When MoSi2-type Al2Os (-1% biaxial strain in the (110) plane) is calculated with DFT (PBEsol), the average volume per atom is 14 A^3/atom.
We ran DFT (PBE) on Ca3AsSb [Pmm2] and found that its average volume per atom is 37 A^3/atom.
As measured, PdH (Fm-3m) has a volume of 8.52 Å³/atom (diffraction). We ran r2SCAN meta-GGA on PdH [Pm-3m] and found that its average volume per atom is 10 A^3/atom.
As measured, CaSi2 (P-3m1) has a volume of 22.25 Å³/atom (diffraction). When CaSi2 [I41/amd] is calculated with r2SCAN meta-GGA, the average volume per atom is 20 A^3/atom.
When Ac2SeF4 [R3m] is calculated with r²SCANh, the average volume per atom is 18 A^3/atom.
When PI5 [P63/mmc] is calculated with HSE06+D3, the average volume per atom is 36 A^3/atom.
When Mn4Ni4H [I4/mmm] is calculated with r2SCAN meta-GGA, the average volume per atom is 11 A^3/atom.
When FeAg2O2 [P-3m1] is calculated with r2SCAN meta-GGA, the average volume per atom is 13 A^3/atom.
When unstrained ZnTe (F-43m) is measured, the volume is 28.08 Å³/atom (diffraction). When zinc blende ZnTe (-1.5% biaxial strain in the (001) plane) is calculated with DFT (PBE), the average volume per atom is 29 A^3/atom.
Measurements on AgSc (Pm-3m) find a volume of 19.86 Å³/atom (diffraction). When B2 AgSc is calculated with DFT (PBEsol), the average volume per atom is 19 A^3/atom.
We ran PET-MAD-S 1.6 (machine-learned potential) on FeSi-type RuSi [P213] and found that its average volume per atom is 13 A^3/atom.
When RhCaP [P63/mmc] is calculated with r²SCAN+rVV10, the average volume per atom is 19 A^3/atom.